First-principles data

At the r²SCAN+U level, barium yttrium cobalt oxide (Ba2YCoO5) (space group P21/c) shows a V/N of 16.6 A^3/atom.
At the r²SCAN level, W2CoSn intermetallic (space group P4/nmm) shows a V/N of 17.4 A^3/atom.
According to r²SCAN, alpha-quartz SiO2 (space group P3221) (+1% biaxial strain in the (0001) plane) has a V/N of 12.8 A^3/atom. Measurements on unstrained SiO2 (P3221) find a volume of 12.54 Å³/atom (diffraction).
At the LDA level, Y2SeSTe (space group Imm2) shows a V/N of 29.0 A^3/atom.